According to r²SCAN, baghdadite (Ca3ZrSi2O9) has a vib. entropy (50 K) of 14 J/(mol K), a vib. entropy (100 K) of 61 J/(mol K), a vib. entropy (200 K) of 172 J/(mol K), a vib. entropy (298 K) of 268 J/(mol K), a vib. entropy (600 K) of 483 J/(mol K) and a vib. entropy (1000 K) of 660 J/(mol K).
According to r2SCAN+rVV10, wurtzite magnesium telluride (MgTe) has a vib. entropy (50 K) of 13.6 J/(mol K), a vib. entropy (100 K) of 31.2 J/(mol K), a vib. entropy (200 K) of 57.8 J/(mol K), a vib. entropy (298 K) of 75.8 J/(mol K), a vib. entropy (600 K) of 109.6 J/(mol K) and a vib. entropy (1000 K) of 134.8 J/(mol K). When MgTe (P63mc) is measured, the standard entropy is 74.5 J/(mol K) (hexagonal, 298 K).
According to r²SCAN, Pb2(C2O4)Cl2 [C2/m, no. 12] has a vib. entropy (50 K) of 46 J/(mol K), a vib. entropy (100 K) of 112 J/(mol K), a vib. entropy (200 K) of 209 J/(mol K), a vib. entropy (298 K) of 278 J/(mol K), a vib. entropy (600 K) of 418 J/(mol K) and a vib. entropy (1000 K) of 533 J/(mol K).
At the r2SCAN+rVV10 level, RhSiTe3 [R-3, no. 148] shows a vib. entropy (50 K) of 23.0 J/(mol K), a vib. entropy (100 K) of 66.0 J/(mol K), a vib. entropy (200 K) of 131.5 J/(mol K), a vib. entropy (298 K) of 176.5 J/(mol K), a vib. entropy (600 K) of 260.0 J/(mol K) and a vib. entropy (1000 K) of 323.0 J/(mol K).
According to r²SCAN, Zr3TiN4 [R-3m, no. 166] has a vib. entropy (50 K) of 4.8 J/(mol K), a vib. entropy (100 K) of 30.4 J/(mol K), a vib. entropy (200 K) of 93.6 J/(mol K), a vib. entropy (298 K) of 149.6 J/(mol K), a vib. entropy (600 K) of 272.0 J/(mol K) and a vib. entropy (1000 K) of 369.6 J/(mol K).
At the r2SCAN+U level, rock-salt nickel oxide (NiO) shows a vib. entropy (50 K) of 1.0 J/(mol K), a vib. entropy (100 K) of 6.2 J/(mol K), a vib. entropy (200 K) of 22.4 J/(mol K), a vib. entropy (298 K) of 37.0 J/(mol K), a vib. entropy (600 K) of 68.0 J/(mol K) and a vib. entropy (1000 K) of 92.6 J/(mol K). Experiment gives it a standard entropy of 9.24 cal/(mol K) (298.1 K, low-temperature calorimetry).
At the r²SCAN level, NaAgZr2F11 [P-1, no. 2] shows a vib. entropy (50 K) of 48 J/(mol K), a vib. entropy (100 K) of 140 J/(mol K), a vib. entropy (200 K) of 297 J/(mol K), a vib. entropy (298 K) of 417 J/(mol K), a vib. entropy (600 K) of 656 J/(mol K) and a vib. entropy (1000 K) of 842 J/(mol K).
At the r2SCAN+rVV10 level, Rb2NaP [P6_3/mmc, no. 194] shows a vib. entropy (50 K) of 32.4 J/(mol K), a vib. entropy (100 K) of 78.0 J/(mol K), a vib. entropy (200 K) of 139.2 J/(mol K), a vib. entropy (298 K) of 177.6 J/(mol K), a vib. entropy (600 K) of 246.4 J/(mol K) and a vib. entropy (1000 K) of 296.8 J/(mol K).
According to r2SCAN+rVV10, GeSeS [Pmm2, no. 25] has a vib. entropy (50 K) of 13.2 J/(mol K), a vib. entropy (100 K) of 34.8 J/(mol K), a vib. entropy (200 K) of 71.4 J/(mol K), a vib. entropy (298 K) of 97.2 J/(mol K), a vib. entropy (600 K) of 147.0 J/(mol K) and a vib. entropy (1000 K) of 184.8 J/(mol K).
According to r2SCAN+rVV10, LiClO4·3H2O [P6_3mc, no. 186] has a vib. entropy (50 K) of 20 J/(mol K), a vib. entropy (100 K) of 63 J/(mol K), a vib. entropy (200 K) of 150 J/(mol K), a vib. entropy (298 K) of 225 J/(mol K), a vib. entropy (600 K) of 396 J/(mol K) and a vib. entropy (1000 K) of 546 J/(mol K). In experiments on it, the standard entropy is 60.9 cal/(mol K) for LiClO4(H2O)3 (298 K).
According to r²SCAN, YBi(PO4)2 [I-4m2] has a vib. entropy (50 K) of 14 J/(mol K), a vib. entropy (100 K) of 55 J/(mol K), a vib. entropy (200 K) of 140 J/(mol K), a vib. entropy (298 K) of 214 J/(mol K), a vib. entropy (600 K) of 377 J/(mol K) and a vib. entropy (1000 K) of 517 J/(mol K).
At the r2SCAN+U level, Ruddlesden-Popper Sr3Fe2O6 [I4/mmm, no. 139] shows a vib. entropy (50 K) of 15 J/(mol K), a vib. entropy (100 K) of 66 J/(mol K), a vib. entropy (200 K) of 170 J/(mol K), a vib. entropy (298 K) of 255 J/(mol K), a vib. entropy (600 K) of 428 J/(mol K) and a vib. entropy (1000 K) of 564 J/(mol K).
According to r2SCAN+rVV10, PTeSe3 [P2_1/c, no. 14] has a vib. entropy (50 K) of 47.0 J/(mol K), a vib. entropy (100 K) of 95.0 J/(mol K), a vib. entropy (200 K) of 161.5 J/(mol K), a vib. entropy (298 K) of 206.0 J/(mol K), a vib. entropy (600 K) of 289.0 J/(mol K) and a vib. entropy (1000 K) of 352.0 J/(mol K).
According to r²SCAN, K3NpO4 [P2/c, no. 13] has a vib. entropy (50 K) of 26.4 J/(mol K), a vib. entropy (100 K) of 74.4 J/(mol K), a vib. entropy (200 K) of 161.6 J/(mol K), a vib. entropy (298 K) of 227.2 J/(mol K), a vib. entropy (600 K) of 356.8 J/(mol K) and a vib. entropy (1000 K) of 456.0 J/(mol K).
At the r2SCAN+rVV10 level, talc (Mg3Si4O10(OH)2) [P-1, no. 2] shows a vib. entropy (50 K) of 8 J/(mol K), a vib. entropy (100 K) of 40 J/(mol K), a vib. entropy (200 K) of 147 J/(mol K), a vib. entropy (298 K) of 256 J/(mol K), a vib. entropy (600 K) of 525 J/(mol K) and a vib. entropy (1000 K) of 760 J/(mol K). Experimentally, it has a standard entropy of 260.8 J/(mol K) (298.15 K, evaluated compilation).
At the r²SCAN level, strontium pyroniobate (Sr2Nb2O7) [C2/m, no. 12] shows a vib. entropy (50 K) of 28 J/(mol K), a vib. entropy (100 K) of 80 J/(mol K), a vib. entropy (200 K) of 180 J/(mol K), a vib. entropy (298 K) of 260 J/(mol K), a vib. entropy (600 K) of 425 J/(mol K) and a vib. entropy (1000 K) of 559 J/(mol K). As measured, Sr2Nb2O7 (Cmc21) has a standard entropy of 238.5 J/(mol K) (298.15 K, relaxation calorimetry).
At the r²SCAN level, grossular (Ca3Al2Si3O12) shows a vib. entropy (50 K) of 4 J/(mol K), a vib. entropy (100 K) of 36 J/(mol K), a vib. entropy (200 K) of 144 J/(mol K), a vib. entropy (298 K) of 256 J/(mol K), a vib. entropy (600 K) of 530 J/(mol K) and a vib. entropy (1000 K) of 766 J/(mol K). As measured, it has a standard entropy of 255 J/(mol K) (grossular, 298 K).
According to r2SCAN+U, Li2VBr4 [Cmmm, no. 65] has a vib. entropy (50 K) of 33.6 J/(mol K), a vib. entropy (100 K) of 98.0 J/(mol K), a vib. entropy (200 K) of 196.0 J/(mol K), a vib. entropy (298 K) of 260.4 J/(mol K), a vib. entropy (600 K) of 379.4 J/(mol K) and a vib. entropy (1000 K) of 468.3 J/(mol K).
According to r²SCAN, double perovskite K2NaAlH6 has a vib. entropy (50 K) of 12 J/(mol K), a vib. entropy (100 K) of 46 J/(mol K), a vib. entropy (200 K) of 107 J/(mol K), a vib. entropy (298 K) of 156 J/(mol K), a vib. entropy (600 K) of 274 J/(mol K) and a vib. entropy (1000 K) of 383 J/(mol K).
According to r2SCAN+rVV10, manganese bismuth telluride (Bi2MnTe4) [R-3m, no. 166] has a vib. entropy (50 K) of 69.3 J/(mol K), a vib. entropy (100 K) of 159.6 J/(mol K), a vib. entropy (200 K) of 271.6 J/(mol K), a vib. entropy (298 K) of 338.8 J/(mol K), a vib. entropy (600 K) of 459.9 J/(mol K) and a vib. entropy (1000 K) of 548.8 J/(mol K).
According to r2SCAN+U, Ca3NiTiO6 [R-3c, no. 167] has a vib. entropy (50 K) of 10 J/(mol K), a vib. entropy (100 K) of 50 J/(mol K), a vib. entropy (200 K) of 145 J/(mol K), a vib. entropy (298 K) of 227 J/(mol K), a vib. entropy (600 K) of 396 J/(mol K) and a vib. entropy (1000 K) of 531 J/(mol K).
According to r²SCAN, BaSnO2 [P2_1/c, no. 14] has a vib. entropy (50 K) of 18.8 J/(mol K), a vib. entropy (100 K) of 48.8 J/(mol K), a vib. entropy (200 K) of 95.6 J/(mol K), a vib. entropy (298 K) of 128.8 J/(mol K), a vib. entropy (600 K) of 193.6 J/(mol K) and a vib. entropy (1000 K) of 243.6 J/(mol K).
At the r2SCAN+rVV10 level, Sn2H3CPO3Cl2 [P-1, no. 2] shows a vib. entropy (50 K) of 42 J/(mol K), a vib. entropy (100 K) of 104 J/(mol K), a vib. entropy (200 K) of 202 J/(mol K), a vib. entropy (298 K) of 274 J/(mol K), a vib. entropy (600 K) of 425 J/(mol K) and a vib. entropy (1000 K) of 553 J/(mol K).
At the r²SCAN level, Ba2AlNbO6 [Fm-3m] shows a vib. entropy (50 K) of 10 J/(mol K), a vib. entropy (100 K) of 45 J/(mol K), a vib. entropy (200 K) of 126 J/(mol K), a vib. entropy (298 K) of 198 J/(mol K), a vib. entropy (600 K) of 350 J/(mol K) and a vib. entropy (1000 K) of 473 J/(mol K).
At the r²SCAN level, LaZr2F11 [Ibam, no. 72] shows a vib. entropy (50 K) of 34 J/(mol K), a vib. entropy (100 K) of 108 J/(mol K), a vib. entropy (200 K) of 249 J/(mol K), a vib. entropy (298 K) of 360 J/(mol K), a vib. entropy (600 K) of 582 J/(mol K) and a vib. entropy (1000 K) of 756 J/(mol K).
At the r2SCAN+rVV10 level, NaPb2LaS4 [I4/mmm, no. 139] shows a vib. entropy (50 K) of 48.0 J/(mol K), a vib. entropy (100 K) of 124.8 J/(mol K), a vib. entropy (200 K) of 239.2 J/(mol K), a vib. entropy (298 K) of 314.4 J/(mol K), a vib. entropy (600 K) of 450.4 J/(mol K) and a vib. entropy (1000 K) of 551.2 J/(mol K).
At the r²SCAN level, Ho3Mn3Ga2Si [P-62m, no. 189] shows a vib. entropy (50 K) of 35.1 J/(mol K), a vib. entropy (100 K) of 115.2 J/(mol K), a vib. entropy (200 K) of 241.2 J/(mol K), a vib. entropy (298 K) of 324.9 J/(mol K), a vib. entropy (600 K) of 477.9 J/(mol K) and a vib. entropy (1000 K) of 591.3 J/(mol K).
According to r2SCAN+U, Na2Mn3Cl8 [R-3m, no. 166] has a vib. entropy (50 K) of 49 J/(mol K), a vib. entropy (100 K) of 160 J/(mol K), a vib. entropy (200 K) of 338 J/(mol K), a vib. entropy (298 K) of 458 J/(mol K), a vib. entropy (600 K) of 679 J/(mol K) and a vib. entropy (1000 K) of 842 J/(mol K).
According to r²SCAN, CuAl2-type AgIn2 has a vib. entropy (50 K) of 36.3 J/(mol K), a vib. entropy (100 K) of 76.8 J/(mol K), a vib. entropy (200 K) of 125.1 J/(mol K), a vib. entropy (298 K) of 154.5 J/(mol K), a vib. entropy (600 K) of 206.4 J/(mol K) and a vib. entropy (1000 K) of 244.5 J/(mol K).
At the r2SCAN+U level, Cs2MnV2O6Br2 [Cmm2, no. 35] shows a vib. entropy (50 K) of 86 J/(mol K), a vib. entropy (100 K) of 188 J/(mol K), a vib. entropy (200 K) of 333 J/(mol K), a vib. entropy (298 K) of 432 J/(mol K), a vib. entropy (600 K) of 632 J/(mol K) and a vib. entropy (1000 K) of 789 J/(mol K).
According to r2SCAN+rVV10, C6H6NO8PrS [P-1] has a vib. entropy (50 K) of 21 J/(mol K), a vib. entropy (100 K) of 76 J/(mol K), a vib. entropy (200 K) of 184 J/(mol K), a vib. entropy (298 K) of 278 J/(mol K), a vib. entropy (600 K) of 515 J/(mol K) and a vib. entropy (1000 K) of 741 J/(mol K).
According to r2SCAN+rVV10, Sb2OSe2 [C2/m, no. 12] has a vib. entropy (50 K) of 32.0 J/(mol K), a vib. entropy (100 K) of 76.5 J/(mol K), a vib. entropy (200 K) of 142.0 J/(mol K), a vib. entropy (298 K) of 186.0 J/(mol K), a vib. entropy (600 K) of 268.5 J/(mol K) and a vib. entropy (1000 K) of 331.5 J/(mol K).